ZnSnAsP (R3m), conduction electrons by r²SCAN + spin-orbit coupling (remark: The undoped crystal's own electrons and holes change the coefficient by 10 μV/K or more up to 10¹⁸ per cm³ at 600 K and up to 10¹⁹ at 900 K, and the second set's often at heavier doping and lower temperature too. Those values hang on the gap, and on giving electrons and holes the same relaxation time. r2SCAN usually makes a gap too narrow. HSE06 gives these bands a gap of 0.57 eV) → maximum PF/τ at 300 K 10 ×10¹⁰ W/(m K² s), maximum PF/τ at 600 K 30 ×10¹⁰ W/(m K² s), maximum PF/τ at 900 K 54 ×10¹⁰ W/(m K² s)
MnFeNi2B4 (Imm2) by DFT-r2SCAN → atomic volume 8.1 Å³ per atom
TaPt5 (C2/m) by r²SCAN+SOC → density of states within about 0.2 eV of the Fermi energy 0.588 states/eV per atom
InGa2As3 (Cc), absolute temperature 300 K by r²SCAN+rVV10 → κph ∥ a 18 W m-1 K-1, lattice thermal conductivity along [010] 16 W m-1 K-1, lattice thermal conductivity κl in the c direction 17 W m-1 K-1
PdO2 (R-3m), at 600 K by r²SCAN+rVV10 → third-order force as a percentage of the second-order force for classical thermal displacements 16, 4ph percentage of the scattering rate of heat-carrying modes 9, coherence contribution to lattice thermal conductivity in percent 0.00
Bi3O4F (P2/c), conduction electrons by HSE06 + spin-orbit coupling → thermopower at 300 K for a doping level of 1e+18 cm⁻³ -429 μV/K, thermopower at 300 K for a doping level of 1e+19 cm⁻³ -237 μV/K, thermopower at 300 K for a doping level of 1e+20 cm⁻³ -86 μV/K, thermopower at 300 K for a doping level of 1e+21 cm⁻³ -49 μV/K
Ag2AlBO4 (I-4) by DFT-r2SCAN (remark: signs depend on the cell's orientation) → SHG coefficient d14 -4.90 pm/V, SHG coefficient d31 1.01 pm/V
ZnGa2GeN4 (I-42m) by HSE06+D3 → calculated bandgap energy 3.16 eV; vs expt.: ZnGa2GeN4 (alloy, P63mc): band gap = 3.02 eV
CuS2 (Pa-3) by DFT-PBEsol → atomic volume 15.5 Å³ per atom; vs expt.: volume = 16.17 Å³/atom (diffraction)
amorphous Sb30Si15Se55 by DFT-r2SCAN (remark: a learned potential made the glass) → low-frequency dielectric constant 15.416
AgGaSe2 (R-3m) by DFT-HSE06 → atomic volume 20.4 Å³ per atom; vs expt.: AgGaSe2 (I-42d): volume = 24.26 Å³/atom (diffraction)
FeCoNiPt (Pmmm) by DFT-HSE06 → net magnetic moment μ 1.64 μB/atom; vs expt.: FeCoNiPt (alloy, Fm-3m): saturation moment per atom = 1.452 μB (50 K, isothermal magnetization)
Pr2Ni2Cd(110) (P4/mbm), terminated by a half-occupied layer of Cd, with Pr beneath by DFT-r2SCAN → directionally averaged tensile surface stress 0.4 N/m
In2GaSn3 (C2/m) by DFT-r2SCAN → calculated band-gap energy (incl. SOC) 0.00 eV
C54 TiSi2 (Fddd), +2.4% uniaxial strain along [100], other dimensions held by HSEsol (remark: without LO-TO splitting) → highest optical phonon frequency at Γ 447 cm⁻¹
CuAl2(SeO3)4 (P2_1/c) by r²SCAN+rVV10 → calculated direct gap Eg^dir 1.77 eV
Ca2MnAl2Si4BO16 (P-1) by DFT-HSE06 → calculated direct gap Eg^dir 1.40 eV
CrVO3 (R-3) by r²SCAN+U → atomic volume 9.9 Å³ per atom
NaCl-type ytterbium(II) selenide by r²SCAN+rVV10 → Yb 5d PDOS per atom integrated over occupied states 1.7, Yb 4f PDOS per atom integrated over occupied states 13.8, EF-referenced center of mass of the occupied Yb 4f partial DOS -0.25 eV, Se 4p PDOS per atom integrated over occupied states 4.5, EF-referenced center of mass of the occupied Se 4p partial DOS -4.30 eV
WMoS8 (P1) by r²SCAN, of the electrons alone, at long wavelengths → n 2.778, birefringence magnitude 1.073
NbVMn (Imma) by r²SCAN + spin-orbit coupling → V orbital moment for magnetization along [1 0 −0.05] -0.021 μB
monoclinic silicon diphosphate by DFT-r2SCAN → one-dimensional r.m.s. amplitude of vibration of silicon atoms at 0 K 0.040 Å, one-dimensional r.m.s. amplitude of vibration of phosphorus atoms at 0 K 0.036 Å, one-dimensional r.m.s. amplitude of vibration of oxygen atoms at 0 K 0.054 Å
CoSeCl (C2/m) by rVV10 → atomic volume 19.3 Å³ per atom
Ba6Rh2AsBr3 (C2/m) by r²SCAN+rVV10 shifted to the HSE06 gap → calculated absorption onset relative to the band gap 0.26 eV, direct optical absorption onset E_onset at 10 μm⁻¹ 1.77 eV, direct absorption coefficient at 589 nm 33 per μm, limiting efficiency of a 0.5-micrometre-thick solar cell based on the direct absorption spectrum 25.8 %
HfRh3 on ZnO(10-10) by r²SCAN with HSE06 band edges (remark: this method failed its lab check) → ΦBn -0.31 eV, ΦBp 2.81 eV
rhombohedral potassium niobium oxide by DFT-HSE06 → calculated bandgap energy 3.67 eV
C4H12F2Ga2N2O8P2 (P-1) by r²SCAN+rVV10 → E_form -1.23 eV/atom
Ba4Bi2O (I4mm), Bi-on-O antisite by r²SCAN+rVV10 with HSE06 band edges (remark: further charges may be stable) → charge-state transition level (+3/+1) under the CBM 0.68 eV
AgZn4Al5 (C2/m) by DFT-r2SCAN → unscreened Drude ħω_p 10.04 eV, minimum unscreened ħω_p over polarizations 9.46 eV, position of the lowest plasmon resonance 14.58 eV, −Re(ε)/Im(ε) at a wavelength of 633 nm 1.2, solar absorptance αs (opaque) 13 %, luminous transmittance T_lum for a 10 nm thin film 14 %
NaAl2WO6 (C2/c) by DFT-HSE06 → calculated bandgap energy 2.53 eV
KScO2 (R-3m), at 600 K by DFT-r2SCAN → phonon frequency at 50% of cumulative κ_lat (grain size 100 nm) 138 cm⁻¹, phonon frequency at 90% of cumulative κ_lat (grain size 100 nm) 347 cm⁻¹
LiGeSbTe3 (Imm2) by r²SCAN+rVV10 → calculated bandgap energy 0.00 eV